Calculated properties

PBEsol gives NbSiC2 in R3m an orientation-averaged ρλ product of 13.85 10⁻¹⁶ Ω m², a ρλ figure of merit for basal-plane transport of 14.76 10⁻¹⁶ Ω m², a c-axis resistivity–mean free path product of 12.33 10⁻¹⁶ Ω m², an isotropic Poisson ratio (VRH) of 0.328, a longitudinal sound velocity vl (polycrystalline) of 7.845 km s⁻¹ and a transverse acoustic velocity vT in polycrystalline form of 3.973 km s⁻¹.
PET-OMAD-S (machine-learned potential) gives Ba1 Bi1 Ca2 N1 in P4/mmm, No. 123 a Debye characteristic temperature from elastic data of 285.6 K.
r²SCAN+rVV10 gives Ag1 K1 Lu1 Te4 in P4/nmm, No. 129 a calculated band gap Eg of 0.00 eV.
PBE+D3(BJ) predicts that a sheet of nickel(II) bromide (bilayer, 180° twist, Br on top of Br) has a maximum local spin moment of 1.369 Bohr magnetons and a binding energy per unit area between the two layers of 0.176 J/m2.
PBE gives Hg3 Sr1 in P63/mmc, No. 194 a ΔHf of -0.43 eV per atom.
PBEsol predicts that Sb3 Sn1 Zr2 in P-4m2, No. 115 has a ΔHf of -0.58 eV per atom.
PBE+D3(BJ) predicts that a sheet of TiSSe in P63mc (1 layer) has an energy of cleavage of 0.47 J/m2.
PBEsol predicts that Ag3 Rh1 in Pm-3m, No. 221 has a compression modulus of 149 GPa.
r²SCAN+U predicts that Cr2O3(AsO4) in P21 has a ΔHf of -1.69 eV per atom.
r2SCAN predicts that Cd1 Cs1 Sc1 Se3 in Cmcm, No. 63 has a ΔHf of -1.47 eV per atom.
PBE gives C1 Ta1 Zr1 in P3m1, No. 156 (fixed TaVC cell) a calculated band gap Eg of 0.00 eV.
r2SCAN predicts that YIr2P2 in P-3m1 has a net spin moment of 0.00 Bohr magnetons per atom.
Experimentally, PtAl2 (Fm-3m) has a volume of 17.20 Å³/atom (diffraction). PBEsol predicts that fluorite-type PtAl2 in Fm-3m has a volume of 17.1 Å³ per atom.
TASK predicts that Al1 Ga1 N2 in P3m1, No. 156 (-1% strain applied along the [1-100] axis) has a calculated smallest direct gap of 3.989 eV.
r²SCAN, of the electrons alone, at long wavelengths predicts that LiAlF4 in I-4 has a birefringence of 0.001 and a refractive index of 1.202.
PBEsol gives LuH in P-3m1 a phonon contribution to the resistivity at T = 300 K along the best-conducting axis of 15.50 μΩ cm, a resistivity anisotropy ρ_max/ρ_min of 3.64, a ρph(77 K) from Ziman's resistivity formula of 4.17 μΩ cm, a temperature coefficient of the phonon-limited resistivity at 300 K of 0.38 % per K, a τ_Drude(300 K) of 17.7 fs and a plasma frequency (PBEsol) of 3.68 eV.
SevenNet-l3i5 (machine-learned potential) gives Mo1 Nb1 V1 in I4mm, No. 107 a ΔHf of -0.08 eV per atom.
As measured, unstrained SnO2 (P42/mnm) has a volume of 11.91 Å³/atom (diffraction). revPBE+D3(BJ) gives rutile SnO2 in P42/mnm (+1.5% biaxial strain in the (001) plane) a volume of 13.0 Å³ per atom.
r2SCAN predicts that Ca1 Rh1 in Pm-3m, No. 221 (element: Rh) has a mean Rh 3d5/2 core-level shift due to screening of 0.31 eV.
PBE gives F4 Mg1 Zn1 in I41md, No. 109 a ΔHf of -2.90 eV per atom.
GW (G0W0@r²SCAN) predicts that Ir1 P1 Se1 in P213, No. 198 (start: r²SCAN) has a calculated band gap Eg of 2.08 eV.
r²SCAN with independent particles and HSE06's gap, at long wavelengths gives LiBaYTe3 in Cmcm (gap: HSE06, wavelength: 589, thickness: 500) an index of refraction n(λ → ∞) at the independent-particle level of 2.60 and a static birefringence Δn (IPA) of 0.080.
mBJ gives w-BN in P63mc (+1.6% biaxial strain in the (11-20) plane) a reciprocal of the direction-averaged inverse hole effective mass of 0.707 mₑ.
WC predicts that Ba2TiPbO6 in P4/mmm has a reciprocal of the direction-averaged inverse hole effective mass of 1.226 mₑ.
r2SCAN gives hP16-tungsten triboride a ΔHf of -0.30 eV per atom.
HSE06 predicts that As2 Sr1 Th1 in R-3m, No. 166 has a net spin moment of 0.00 Bohr magnetons per atom.
r2SCAN gives C1 Ir1 Y1 in P213, No. 198 a signed distance to the hull of all other phases (positive above) of 137 meV/atom and a total density of states (TDOS) at EF of 0.34 per eV per atom.
HSE06 gives Cu3GaHfSe4 in P-43m a calculated direct band gap of 2.10 eV.
DD-RSH-CAM with spin-orbit coupling gives Al1 Be1 In1 S4 in Pnma, No. 62 a calculated DD-RSH-CAM minimum direct gap minus fundamental gap of 0.02 eV.
HSE06 gives B1 scandium nitride a net spin moment of 0.00 Bohr magnetons per atom.
r²SCAN+rVV10 gives F1 K3 Mo6 Te6 in P-6m2, No. 187 a ρ of 5.18 g/cm³ and a cohesive energy of the solid of 4.23 eV per atom.
r²SCAN+rVV10 gives Ag1 S2 Sc1 in R3m, No. 160 a ΔHf of -1.43 eV per atom.